Simulation summary

Q: What does r2SCAN+rVV10 give for CoSe [P42/mnm]?
A: The maximum local moment m_max is 2.18 μ_B, the magnetization is 0.00 T and the energy of the lowest non-ferromagnetic order relative to the ferromagnetic state is -210.3 meV per magnetic atom.

Task: estimate the r2SCAN meta-GGA result for Y2RuO6 [C2/c].
Answer: maximum local moment m_max 0.85 μ_B, magnetization 0.00 T and energy of the lowest non-ferromagnetic order relative to the ferromagnetic state -9 meV per magnetic atom

Q: What does r2SCAN+U give for stoiberite (Cu5V2O10)?
A: The maximum local moment m_max is 0.70 μ_B, the magnetization is 0.00 T and the energy of the lowest non-ferromagnetic order relative to the ferromagnetic state is -9 meV per magnetic atom.

Task: estimate the r2SCAN+U result for ScTi3O6 [C2/m].
Answer: maximum local moment m_max 0.71 μ_B and magnetization 0.10 T

Q: What does r2SCAN meta-GGA give for BaN2 [C2/c]?
A: The maximum local moment m_max is 0.22 μ_B, the magnetization is 0.00 T, the Fermi-level spin polarization magnitude is 0.00 % and the energy of the lowest non-ferromagnetic order relative to the ferromagnetic state is -28 meV per magnetic atom.

Q: What does revTPSS give for Co3 Fe2 Mn1 [No. 123]?
A: The maximum local moment m_max is 3.04 μ_B, the magnetization is 2.39 T, the Fermi-level spin polarization magnitude is 37 % and the energy of the lowest non-ferromagnetic order relative to the ferromagnetic state is 151 meV per magnetic atom.

Task: estimate the r2SCAN meta-GGA result for Ag24CoP24S23 [P1] (remark: the magnetic order is undecided).
Answer: maximum local moment m_max 1.50 μ_B, magnetization 0.01 T and energy of the lowest non-ferromagnetic order relative to the ferromagnetic state -1 meV per magnetic atom

Q: What does r2SCAN+U give for Mn3 O8 Ti1 [No. 6]?
A: The maximum local moment m_max is 2.65 μ_B, the magnetization is 0.00 T and the energy of the lowest non-ferromagnetic order relative to the ferromagnetic state is -18 meV per magnetic atom.

Task: estimate the r2SCAN+U result for NiGeO3 [R-3].
Answer: maximum local moment m_max 1.70 μ_B, magnetization 0.00 T and energy of the lowest non-ferromagnetic order relative to the ferromagnetic state -3 meV per magnetic atom

Q: What does r2SCAN+rVV10 give for CoScVS4 [C2]?
A: The maximum local moment m_max is 2.31 μ_B, the magnetization is 0.09 T and the energy of the lowest non-ferromagnetic order relative to the ferromagnetic state is -81 meV per magnetic atom.

Task: estimate the r2SCAN+U result for Mn4 O5 V1 [No. 87].
Answer: maximum local moment m_max 4.24 μ_B, magnetization 0.00 T and energy of the lowest non-ferromagnetic order relative to the ferromagnetic state -104 meV per magnetic atom

Task: estimate the r2SCAN meta-GGA result for ScMnSi [P-62m].
Answer: maximum local moment m_max 3.39 μ_B, magnetization 0.00 T, Fermi-level spin polarization magnitude 0.00 % and energy of the lowest non-ferromagnetic order relative to the ferromagnetic state -71 meV per magnetic atom

Task: estimate the r2SCAN+U result for Ca2 Co3 O8 [No. 2] (remark: the magnetic order is undecided).
Answer: maximum local moment m_max 0.91 μ_B, magnetization 0.08 T and energy of the lowest non-ferromagnetic order relative to the ferromagnetic state -4 meV per magnetic atom

Q: What does DFT (PBEsol) give for B2 Fe5 Si1 [No. 140]?
A: The maximum local moment m_max is 1.82 μ_B, the magnetization is 1.21 T, the Fermi-level spin polarization magnitude is 35 % and the energy of the lowest non-ferromagnetic order relative to the ferromagnetic state is 29 meV per magnetic atom.
When B2 Fe5 Si1 (I4/mcm) is measured, the saturation moment per atom is 1.133 μB (tetragonal Cr5B3 type, ceramic, 5 K, SQUID magnetometry).

Q: What does r2SCAN+rVV10 give for MnSn4 [I4/mmm]?
A: The maximum local moment m_max is 3.71 μ_B, the Fermi-level spin polarization magnitude is 16 % and the energy of the lowest non-ferromagnetic order relative to the ferromagnetic state is 35 meV per magnetic atom.

Task: estimate the r2SCAN meta-GGA result for B2 Ba1 Os2 [No. 139] (remark: the magnetic order is undecided).
Answer: maximum local moment m_max 0.11 μ_B, magnetization 0.04 T, Fermi-level spin polarization magnitude 4 % and energy of the lowest non-ferromagnetic order relative to the ferromagnetic state 1 meV per magnetic atom